[DFT (PBEsol)] VCs2F4 [I4/mmm]: largest atomic moment = 2.15 μB, magnetisation = 0.00 T, lead of parallel spins over the best other order = -43 meV per magnetic atom
[r2SCAN+rVV10] ordered Cs0.5Rb0.5PdF3 [P6_3/mmc]: largest atomic moment = 1.27 μB, magnetisation = 0.00 T, lead of parallel spins over the best other order = -209 meV per magnetic atom
[r2SCAN meta-GGA] Bi5Rb4Te10 [R-3m] (remark: the magnetic order is undecided): largest atomic moment = 0.14 μB, magnetisation = 0.01 T, size of the spin polarisation at Fermi level = 26 %, lead of parallel spins over the best other order = 0.0 meV per magnetic atom
[r2SCAN meta-GGA] TiKTe2 [P-6m2] (remark: the magnetic order is undecided): largest atomic moment = 0.91 μB, magnetisation = 0.00 T, lead of parallel spins over the best other order = -1 meV per magnetic atom
[DFT (PBE)] Al4IrCeSi2 [P4/mmm]: largest atomic moment = 0.59 μB, magnetisation = 0.00 T, size of the spin polarisation at Fermi level = 0.0 %, lead of parallel spins over the best other order = -7 meV per magnetic atom; vs measured: ordered moment = 1.41 μB (for Ce, at 3.2 K, by neutron diffraction, on a powder)
[r2SCAN meta-GGA] GaInCeH [P3m1]: largest atomic moment = 0.98 μB, magnetisation = 0.15 T, size of the spin polarisation at Fermi level = 7 %, lead of parallel spins over the best other order = -1 meV per magnetic atom
[r2SCAN meta-GGA] Sn2Ga2In2Mn6Li [Amm2]: largest atomic moment = 3.55 μB, magnetisation = 0.00 T, size of the spin polarisation at Fermi level = 0.0 %, lead of parallel spins over the best other order = -62.7 meV per magnetic atom
[r2SCAN meta-GGA] hexagonal perovskite Ru2LaBa3O9: largest atomic moment = 1.36 μB, magnetisation = 0.00 T, lead of parallel spins over the best other order = -10 meV per magnetic atom; vs measured: ordered moment = 1.4 μB (6-layer polytype, for Ru, 1.6 K, neutron powder diffraction)
[DFT (PBE)] TiCoGe [P-62m]: largest atomic moment = 0.60 μB, magnetisation = 0.00 T, size of the spin polarisation at Fermi level = 0.0 %, lead of parallel spins over the best other order = -9 meV per magnetic atom
[r2SCAN+U] AgCd2Ti2F14 [P21]: largest atomic moment = 0.42 μB, magnetisation = 0.00 T, lead of parallel spins over the best other order = -49 meV per magnetic atom
[r2SCAN+rVV10] CsCl-type ThSb: largest atomic moment = 0.34 μB, magnetisation = 0.14 T, size of the spin polarisation at Fermi level = 3 %, lead of parallel spins over the best other order = 22 meV per magnetic atom
[r2SCAN meta-GGA] LiRu2B2 [I4/mmm]: largest atomic moment = 0.22 μB, magnetisation = 0.08 T, size of the spin polarisation at Fermi level = 1 %, lead of parallel spins over the best other order = -0.2 meV per magnetic atom
[r2SCAN meta-GGA] cubic Ti3Sb: largest atomic moment = 0.59 μB, magnetisation = 0.42 T, size of the spin polarisation at Fermi level = 3 %, lead of parallel spins over the best other order = 15 meV per magnetic atom
[r2SCAN meta-GGA] Ir2V11Si3 [Pmm2]: largest atomic moment = 0.24 μB, magnetisation = 0.00 T, size of the spin polarisation at Fermi level = 0.0 %, lead of parallel spins over the best other order = -1 meV per magnetic atom
[r2SCAN meta-GGA] MoNbF8 [Cmmm]: largest atomic moment = 1.44 μB, magnetisation = 0.00 T, lead of parallel spins over the best other order = -4.2 meV per magnetic atom
[r2SCAN meta-GGA] Al2GdSi2 [P-3m1]: largest atomic moment = 7.10 μB, magnetisation = 0.83 T, size of the spin polarisation at Fermi level = 18 %, lead of parallel spins over the best other order = 4 meV per magnetic atom
[r2SCAN meta-GGA] GdF3 [Fm-3m] (remark: the magnetic order is undecided): largest atomic moment = 6.91 μB, magnetisation = 1.86 T, lead of parallel spins over the best other order = 0.0 meV per magnetic atom; vs measured: GdF3 (Pnma): saturation moment per atom = 1.75 μB (powder, 2 K, VSM magnetometry)
[DFT (PBE)] Ir2NpSi2 [I4/mmm]: largest atomic moment = 3.53 μB, magnetisation = 0.00 T, size of the spin polarisation at Fermi level = 0.0 %, lead of parallel spins over the best other order = -18 meV per magnetic atom
[DFT (PBE)] Ni2La [P6/mmm]: largest atomic moment = 0.12 μB, magnetisation = 0.04 T, size of the spin polarisation at Fermi level = 18 %, lead of parallel spins over the best other order = 0.2 meV per magnetic atom
[DFT (PBE)] NiDy2BaO5 [Immm] (remark: 4f moments left out): largest atomic moment = 1.38 μB, magnetisation = 0.00 T, lead of parallel spins over the best other order = -143 meV per magnetic atom
[r2SCAN meta-GGA] CrNiRh [P2/m]: largest atomic moment = 2.80 μB, magnetisation = 0.00 T, size of the spin polarisation at Fermi level = 0.0 %, lead of parallel spins over the best other order = -137.3 meV per magnetic atom
[r2SCAN+rVV10] Cu2BiO4 [I4_1/a]: largest atomic moment = 0.55 μB, magnetisation = 0.00 T
[r2SCAN+U] HeFeF3 [Pm-3m]: largest atomic moment = 4.08 μB, magnetisation = 0.00 T, lead of parallel spins over the best other order = -172.6 meV per magnetic atom
[r2SCAN meta-GGA] ScMnFe4 [F-43m]: largest atomic moment = 3.84 μB, magnetisation = 1.80 T, size of the spin polarisation at Fermi level = 74 %, lead of parallel spins over the best other order = 36.5 meV per magnetic atom
[r2SCAN+U] LiMn2O4 [Pmc21] (remark: the magnetic order is undecided): largest atomic moment = 3.32 μB, magnetisation = 1.20 T, lead of parallel spins over the best other order = 1 meV per magnetic atom
[HSE06 hybrid DFT] TmFeO3 [Pnma] (remark: 4f moments left out): largest atomic moment = 3.97 μB, magnetisation = 0.00 T, lead of parallel spins over the best other order = -186 meV per magnetic atom; vs measured: saturation magnetisation = 0.014 T (orthoferrite, weak net moment)
[r2SCAN meta-GGA] Co4TlS4 [I4/m]: largest atomic moment = 2.05 μB, magnetisation = 0.00 T, size of the spin polarisation at Fermi level = 0.0 %, lead of parallel spins over the best other order = -111 meV per magnetic atom
[r2SCAN meta-GGA] Ti3O3N2F4 [Amm2]: largest atomic moment = 0.54 μB, magnetisation = 0.00 T, size of the spin polarisation at Fermi level = 0.0 %, lead of parallel spins over the best other order = -33 meV per magnetic atom
[r2SCAN+U] Co3O4 [Cmmm]: largest atomic moment = 2.39 μB, magnetisation = 0.00 T, size of the spin polarisation at Fermi level = 0.0 %, lead of parallel spins over the best other order = -5 meV per magnetic atom; vs measured: Co3O4 (normal spinel, Fd-3m): ordered moment = 3.02 μB (for Co)
[r2SCAN meta-GGA] Fe3Ti2Si [R-3m]: largest atomic moment = 2.16 μB, magnetisation = 0.61 T, size of the spin polarisation at Fermi level = 39 %
[DFT (PBE)] MnLi2F4 [I4/mmm]: largest atomic moment = 4.08 μB, magnetisation = 0.00 T, lead of parallel spins over the best other order = -59 meV per magnetic atom
[r2SCAN meta-GGA] SnPdU [P6_3/mmc]: largest atomic moment = 2.49 μB, magnetisation = 0.00 T, size of the spin polarisation at Fermi level = 0.0 %, lead of parallel spins over the best other order = -27 meV per magnetic atom; vs measured: SnPdU (antiferromagnetic phase, P63mc): ordered moment = 2 μB (for U)